formula	space group	system	theory	remark	result	measured
CuYSe$_{2}$	Pnma, No. 62	-	TPSSh	-	calculated band-gap energy 1.99 eV	-
Mg(IO$_{3}$)$_{2}$·4H$_{2}$O	P2$_{1}$/c, No. 14	-	r2SCAN+rVV10	-	H–O nearest-neighbor distance 0.98 angstrom; I–O nearest-neighbor distance 1.81 angstrom; Mg–O nearest-neighbor distance 2.01 angstrom	-
Bi2Ge3S6	C2/m	-	HSE06 with spin–orbit coupling	-	σ/τ (undoped, 300 K) 0.00049 ×10¹⁸ per Ω m s; σ/τ (undoped, 600 K) 0.059 ×10¹⁸ per Ω m s; σ/τ (undoped, 900 K) 0.37 ×10¹⁸ per Ω m s	-
TiZrGe	I4/mmm, No. 139	-	PET-OMat-S (machine-learned potential)	-	cell volume per atom 18.2 Å^3/atom	-
Y$_{3}$CBi (110)	Pm$\bar{3}$m, No. 221	-	DFT (r2SCAN)	-	vacuum work function 2.84 eV	-
Mg$_{2}$Ge$_{2}$As$_{3}$P	C2, No. 5	-	hybrid DFT (HSE06)	-	calculated band-gap energy 1.77 eV	-
MoV$_{3}$O$_{6}$	R32, No. 155	-	DFT (r2SCAN)	the magnetic order is undecided	net spin moment 0.40 Bohr magnetons per atom	-
rock-salt PbSe	Fm-3m	-1.2% uniaxial strain along [111]	hybrid DFT (HSE06)	-	cell volume per atom 29.3 Å^3/atom	unstrained PbSe (Fm-3m): volume 28.45 Å³/atom (120 K, diffraction)